Simulation summary

a learned potential, at 300 K with vibrations, on a structure that the potential relaxed and DFT didn't predicts that monoclinic holmium orthoniobate [C2/c] has a finite-temperature volume V at 300 K (MLIP, vibrations included) of 12.19 Å³ per atom.
a learned potential, at 300 K with vibrations, on a structure that the potential relaxed and DFT didn't predicts that Ba2Pb [Pnma] has a finite-temperature volume V at 300 K (MLIP, vibrations included) of 43.74 Å³ per atom.
a learned potential, at 300 K with vibrations, on a structure that the potential relaxed and DFT didn't predicts that rhombohedral MnNa₂TeO₆ [R3] has a finite-temperature volume V at 300 K (MLIP, vibrations included) of 12.02 Å³ per atom.
a learned potential, at 300 K with vibrations, on a structure that the potential relaxed and DFT didn't predicts that orthorhombic BeB₂C₂ [Pbcm] has a finite-temperature volume V at 300 K (MLIP, vibrations included) of 7.86 Å³ per atom.
a learned potential, at 300 K with vibrations, on a structure that the potential relaxed and DFT didn't gives NaLaO2 [Fd-3m] a finite-temperature volume V at 300 K (MLIP, vibrations included) of 16.81 Å³ per atom.
a learned potential, at 300 K with vibrations, on a structure that the potential relaxed and DFT didn't gives rhombohedral Ta₆ZrB₄C₅ [R3̄m] a finite-temperature volume V at 300 K (MLIP, vibrations included) of 10.56 Å³ per atom.
a learned potential, at 300 K with vibrations, on a structure that the potential relaxed and DFT didn't gives CeMgRh2 [Fm-3m] a finite-temperature volume V at 300 K (MLIP, vibrations included) of 18.07 Å³ per atom.
a learned potential, at 300 K with vibrations, on a structure that the potential relaxed and DFT didn't gives orthorhombic CdTcB₄ [Pbam] a finite-temperature volume V at 300 K (MLIP, vibrations included) of 10.08 Å³ per atom.
a learned potential, at 300 K with vibrations, on a structure that the potential relaxed and DFT didn't predicts that VNiP [Pnma] has a finite-temperature volume V at 300 K (MLIP, vibrations included) of 11.67 Å³ per atom.
a learned potential, at 300 K with vibrations, on a structure that the potential relaxed and DFT didn't predicts that cubic Cu₂P [Fm3̄m] has a finite-temperature volume V at 300 K (MLIP, vibrations included) of 13.80 Å³ per atom.
a learned potential, at 300 K with vibrations, on a structure that the potential relaxed and DFT didn't predicts that orthorhombic Pd₅KP₃ [Cmcm] has a finite-temperature volume V at 300 K (MLIP, vibrations included) of 17.03 Å³ per atom.
In the lab, ScAs (Fm-3m) shows a volume of 20.39 Å³/atom (diffraction). a learned potential, at 300 K with vibrations, on a structure that the potential relaxed and DFT didn't predicts that rock-salt ScAs [Fm-3m] has a finite-temperature volume V at 300 K (MLIP, vibrations included) of 20.38 Å³ per atom.
a learned potential, at 300 K with vibrations, on a structure that the potential relaxed and DFT didn't predicts that LaMgAl2 [Cmcm] has a finite-temperature volume V at 300 K (MLIP, vibrations included) of 24.45 Å³ per atom.
a learned potential, at 300 K with vibrations, on a structure that the potential relaxed and DFT didn't predicts that rhombohedral CoCuLuSmO₆ [R3] has a finite-temperature volume V at 300 K (MLIP, vibrations included) of 10.67 Å³ per atom.